Simulation summary

HSE06 run on full-Heusler AuBa2Sb (remark: without LO-TO splitting) finished: highest zone-center phonon frequency = 95 cm⁻¹
PET-OMat-S (machine-learned potential) run on Sn2CuAg [P-3m1, No. 164] finished: lowest optical phonon at the zone centre (negative if imaginary) = 77.51 cm⁻¹
DD-r2SCANH with spin-orbit coupling run on ZnPbLi2O4 [I-4, No. 82] finished: excess of the least direct gap over the band gap by DD-r2SCANH = 0.00 eV
a learned potential, quasi-harmonic to first order, on a structure that the potential relaxed and DFT didn't run on Ir3Zr5N [P63/mcm, No. 193] finished: thermal expansion along c at 300 K by a learned potential = 12.2 10⁻⁶/K
PBEsol run on CuRhCoMo [I-4m2, No. 119] finished: bulk modulus = 260 GPa
PBEsol run on AlB2-type ZrB2 [P6/mmm] finished: bulk modulus = 251 GPa [experiment: bulk modulus = 218 GPa]
r²SCAN run on zinc-blende BP, biaxial ε∥ = -1.5%, (111) plane finished: hole mass (harmonic mean over directions) = 0.265 m_e
r²SCAN run on Bi2Ca2Se2S3 [R-3m, No. 166] finished: density = 5.18 g/cm³, energy above competing phases = 14 meV/atom
r2SCAN+rVV10 run on Zr3CaSe6Cl2 [R-3m, No. 166] finished: density = 4.54 g/cm³, energy above competing phases = 24 meV/atom, cohesive energy = 5.11 eV/atom
r²SCAN run on Sc3La5O12 [P-1, No. 2] finished: formation energy = -3.73 eV per atom
PBEsol run on cubic NbC finished: lattice constant a = 4.450 Å, density = 7.908 g/cm³, mean distance to the nearest neighbour = 2.225 Å, shortest distance from C to its first shell of neighbours = 2.225 Å, longest distance from C to its first shell of neighbours = 2.225 Å [experiment: a = 4.477 Å (rock salt), density = 7.6 g/cm³ (rock-salt)]
PBE+D3(BJ) run on CdCaBr4 [P2/m, No. 10], nanosheet, number of layers: 2 finished: cleavage energy = 0.20 J/m²
PBE run on Sc2Se3 [Pnma] (remark: doubtful: the gap is so narrow that the bands may be inverted) finished: hole mass (harmonic mean over directions) = 0.560 m_e
PBEsol run on InPd [P-6m2], on the lattice of LiPd finished: lowest optical phonon at the zone centre (negative if imaginary) = 150.5 cm⁻¹, resistivity from phonons at 300 K (in the basal plane) = 3.788 μΩ cm, resistivity from phonons at 300 K (along c) = 1.725 μΩ cm, electron-phonon coupling constant λ = 0.136, electrons' mean free path at 300 K = 41.78 nm
PBEsol run on Tl2CdTe4 [I-4, No. 82] finished: bulk modulus = 24 GPa
r2SCAN+U+rVV10 run on MoAgCl6 [C2, No. 5] finished: largest atomic moment = 1.38 μB, magnetisation = 0.06 T, lead of parallel spins over the best other order = 9 meV per magnetic atom
LDA run on YNi2 [Fd-3m] finished: density of states within about 0.2 eV of the Fermi level = 0.480 states/eV per atom, shear modulus (Hill average) = 57.26 GPa, Young's modulus (Hill average) = 152.1 GPa, elastic constant C11 = 206.0 GPa, elastic constant C12 = 117.9 GPa, elastic constant C44 = 68.27 GPa
r2SCAN+rVV10 run on Hg2TlSbTe4 [R-3m, No. 166] finished: shear modulus = 13 GPa, Young's modulus = 34 GPa
PBE run on NbTaK2O6 [P4/mmm, No. 123], Ru substituting for Nb, substituted fraction x = 1/4 (remark: doubtful) finished: largest spin moment on one atom = 1.376 μB
PBEsol with the coupling to phonons run on BaPdCd [P63/mmc] finished: Sommerfeld coefficient γ = 3.60 mJ/(mol K²)
r²SCAN run on RuYGe [P-62m, No. 189] finished: shear modulus = 74 GPa, Young's modulus = 188 GPa
r²SCAN run on fcc Ir finished: electron-phonon coupling constant λ = 0.430, electrons' mean free path at 300 K = 8.525 nm [experiment: electron–phonon coupling constant = 0.34 (by McMillan's formula, inverted McMillan formula from Tc and the Debye temperature)]
PBE run on RbEu2O4B [C2/c, No. 15] finished: largest atomic moment = 6.68 μB, magnetisation = 1.28 T, lead of parallel spins over the best other order = 1 meV per magnetic atom
MACE-MPA-0 (machine-learned potential) run on rock-salt InN [Fm-3m], neutral In vacancy, 32-atom cell, In-rich finished: formation energy = 2.02 eV
rev-vdW-DF2 run on ZrNa2S3 [C2/m, No. 12] finished: formation energy = -1.53 eV per atom
PET-OMAD-S (machine-learned potential) run on AlInP2 [P3m1, No. 156] (remark: without LO-TO splitting) finished: highest zone-center phonon frequency = 405 cm⁻¹
r2SCAN+rVV10 run on AgCd2InSe4 [P-42c] finished: net magnetic moment = 0.00 μB per atom
r2SCAN+U+rVV10 run on CrOCl [Pmmn, No. 59] finished: mean electron effective mass = 1.94 electron masses
r²SCAN run on ScCuS2 [P3m1, No. 156] finished: volume = 18.1 Å³ per atom [experiment: volume = 18.40 Å³/atom (diffraction)]
r²SCAN run on Nb3Mg2Y2B12 [R-3m, No. 166] finished: formation energy = -0.65 eV per atom
r²SCAN run on BiAgNa2 [Cmcm, No. 63] finished: volume = 27.4 Å³ per atom
r²SCAN run on RbO3Cl [R3m, No. 160] finished: bulk modulus = 22 GPa